HfSnO4 in Cmmm by DFT (r2SCAN) → phonon entropy at 50 K 6.6 J/(mol K), phonon entropy at 100 K 27.0 J/(mol K), phonon entropy at 200 K 72.6 J/(mol K), phonon entropy at 298 K 113.4 J/(mol K), phonon entropy at 600 K 202.2 J/(mol K), phonon entropy at 1000 K 274.8 J/(mol K)
TiNbAu in P-3m1 by PBEsol+DMFT → Sommerfeld parameter γ 7.356 mJ/(mol K²)
Sc₂NbAlC in #123 by PBEsol+DMFT → Sommerfeld parameter γ 7.305 mJ/(mol K²)
Ca₅LaAu₆ in #65 by DFT (r2SCAN) → distance to the convex hull 34 meV per atom, cohesion energy 3.74 eV atom⁻¹, total DOS at the Fermi energy 0.65 per eV per atom, band-structure Sommerfeld coefficient γ_band 18.2 mJ/(mol K²), density ρ 8.75 g/cm^3, formation enthalpy with spin-orbit coupling -0.838 eV atom⁻¹
PtSbSe in #198 by DFT (r2SCAN) → distance to the convex hull 22 meV per atom, cohesion energy 4.06 eV atom⁻¹, total DOS at the Fermi energy 0.44 per eV per atom, band-structure Sommerfeld coefficient γ_band 3.09 mJ/(mol K²), density ρ 10.08 g/cm^3, formation enthalpy with spin-orbit coupling -0.447 eV atom⁻¹
LaZrCo10 in Pmmm by DFT (r2SCAN) → distance to the convex hull 68 meV per atom, cohesion energy 4.76 eV atom⁻¹, total DOS at the Fermi energy 0.71 per eV per atom, band-structure Sommerfeld coefficient γ_band 20.0 mJ/(mol K²), density ρ 8.22 g/cm^3
UAuGa in P63/mmc by DFT (r2SCAN) → distance to the convex hull 0.0 meV per atom, cohesion energy 4.37 eV atom⁻¹, total DOS at the Fermi energy 0.47 per eV per atom, band-structure Sommerfeld coefficient γ_band 3.30 mJ/(mol K²), density ρ 14.13 g/cm^3, formation enthalpy with spin-orbit coupling -0.472 eV atom⁻¹
Bi₂ZnFeO₆ in #146 by r²SCAN+U → phonon entropy at 50 K 24 J/(mol K), phonon entropy at 100 K 72 J/(mol K), phonon entropy at 200 K 170 J/(mol K), phonon entropy at 298 K 247 J/(mol K), phonon entropy at 600 K 406 J/(mol K), phonon entropy at 1000 K 530 J/(mol K)
PmGd₂N₃ in #164 by DFT (r2SCAN) → distance to the convex hull 5 meV per atom, total DOS at the Fermi energy 0.02 per eV per atom, band-structure Sommerfeld coefficient γ_band 0.30 mJ/(mol K²), density ρ 8.79 g/cm^3, total magnetic moment without the Pm 4f contribution 14 μB per formula unit
TiMo₂Al₂ in #127 by PBEsol+DMFT → Sommerfeld parameter γ 5.615 mJ/(mol K²)
HfNbAs in #62 by DFT (r2SCAN) → distance to the convex hull 0.0 meV per atom, cohesion energy 6.11 eV atom⁻¹, total DOS at the Fermi energy 0.47 per eV per atom, band-structure Sommerfeld coefficient γ_band 3.36 mJ/(mol K²), density ρ 10.7 g/cm^3, formation enthalpy with spin-orbit coupling -0.892 eV atom⁻¹
HfNbC2 in R-3m by r²SCAN, harmonic → ratio of upper to lower edge energy of the lowest-energy phonon gap with the r2SCAN meta-GGA (taken as 1 if gapless) 1.82, r2SCAN ZPE 69.1 meV per atom, vibrational entropy S_vib at 298 K (r2SCAN) 75.6 J/(mol K)
Y2CoPt3Si4 in P-4m2 by PBEsol+DMFT → Sommerfeld parameter γ 21.66 mJ/(mol K²)
NbMnRuGa in #216 by DFT (r2SCAN) → distance to the convex hull 81 meV per atom, cohesion energy 5.03 eV atom⁻¹, total DOS at the Fermi energy 0.21 per eV per atom, band-structure Sommerfeld coefficient γ_band 1.96 mJ/(mol K²), density ρ 8.93 g/cm^3
Ni₃In in #221, -1.2% strain applied along the [001] axis by PBEsol+DMFT → Sommerfeld parameter γ 26.016 mJ/(mol K²); vs observed: Ni3In (P63/mmc): Sommerfeld coefficient 51.6 mJ/(mol K²) (with the phonons' share taken from Ni₃Sn, at a low temperature, from the heat capacity, on a sintered polycrystal)
FeCoB₂ in #26 by r²SCAN+DMFT at 600 K with a fixed double counting → DMFT magnetic-ion character of the band-edge states (lesser of the two edge values, 0 if there is no gap or a broad band defines it) 0.00 %, electronic heat capacity coefficient by DMFT 17.88 mJ/(mol K²)
NbSe₂ in #186 by r²SCAN+rVV10 → distance to the convex hull 0.0 meV per atom, cohesion energy 5.07 eV atom⁻¹, total DOS at the Fermi energy 0.34 per eV per atom, band-structure Sommerfeld coefficient γ_band 2.43 mJ/(mol K²), density ρ 6.20 g/cm^3; vs observed: NbSe2 (P63/mmc): Sommerfeld coefficient 20.49 mJ/(mol K²), density 6.3 g/cm³
Hf₂TiN₂ in #166, [0001], [11̄00] shear strain component = +1.12% by PBEsol+DMFT → Sommerfeld parameter γ 3.835 mJ/(mol K²)
V₂Fe₄GeSi in #123 by DFT (r2SCAN) → distance to the convex hull 36 meV per atom, cohesion energy 4.82 eV atom⁻¹, total DOS at the Fermi energy 0.35 per eV per atom, band-structure Sommerfeld coefficient γ_band 6.48 mJ/(mol K²), density ρ 7.68 g/cm^3
Ca₂CoNi₃ in #12, at the lattice parameters of Ca₂CoPt₃ by PBEsol+DMFT → Sommerfeld parameter γ 43.308 mJ/(mol K²)
LaRuAsO in P4/nmm by PBEsol+DMFT → Sommerfeld parameter γ 2.976 mJ/(mol K²)
Ta2TiGe3C6 in P3m1 by PBEsol+DMFT → Sommerfeld parameter γ 12.77 mJ/(mol K²)
PtAu in #65 by DFT (r2SCAN) → distance to the convex hull 37 meV per atom, cohesion energy 4.51 eV atom⁻¹, total DOS at the Fermi energy 0.53 per eV per atom, band-structure Sommerfeld coefficient γ_band 2.48 mJ/(mol K²), density ρ 19.74 g/cm^3, formation enthalpy with spin-orbit coupling 0.035 eV atom⁻¹
SrLaOsO6 in P-31c by DFT (r2SCAN) → distance to the convex hull 95 meV per atom, cohesion energy 5.72 eV atom⁻¹, total DOS at the Fermi energy 0.49 per eV per atom, band-structure Sommerfeld coefficient γ_band 10.35 mJ/(mol K²), density ρ 6.08 g/cm^3, formation enthalpy with spin-orbit coupling -2.289 eV atom⁻¹
Hf₁₉.₈La₁₂.₄Si₃.₂O₆₄.₆ glass by r²SCAN+rVV10 (remark: a learned potential made the glass) → S_vib(300 K) 2.65 k_B per atom, ZPE 64.7 meV per atom
Sn₃AsS₂ in #139 by DFT (r2SCAN) → distance to the convex hull 85 meV per atom, cohesion energy 3.36 eV atom⁻¹, total DOS at the Fermi energy 0.17 per eV per atom, band-structure Sommerfeld coefficient γ_band 2.46 mJ/(mol K²), density ρ 5.62 g/cm^3, formation enthalpy with spin-orbit coupling -0.256 eV atom⁻¹
Ti₄C in #221 by PBEsol+DMFT → Sommerfeld parameter γ 29.520 mJ/(mol K²)
TiCu₂Zn in #123 by PBEsol+DMFT → Sommerfeld parameter γ 9.608 mJ/(mol K²)
AlCrV2O8 in P-1 by a learned potential, harmonic, at constant volume, without any electrons' part, on a structure that the potential relaxed and DFT didn't → harmonic phonon heat capacity at 298 K calculated with a machine-learned potential 206 J/(mol K)
YZn₃Ni₂ in #65 by PBEsol+DMFT → Sommerfeld parameter γ 9.180 mJ/(mol K²)
Ba₃Sn₂S₇ in #14 by r²SCAN+rVV10 → phonon entropy at 50 K 72 J/(mol K), phonon entropy at 100 K 178 J/(mol K), phonon entropy at 200 K 335 J/(mol K), phonon entropy at 298 K 443 J/(mol K), phonon entropy at 600 K 643 J/(mol K), phonon entropy at 1000 K 794 J/(mol K)
NbPt₂Se₄Te₂ in #8 by PBEsol+DMFT → Sommerfeld parameter γ 16.974 mJ/(mol K²)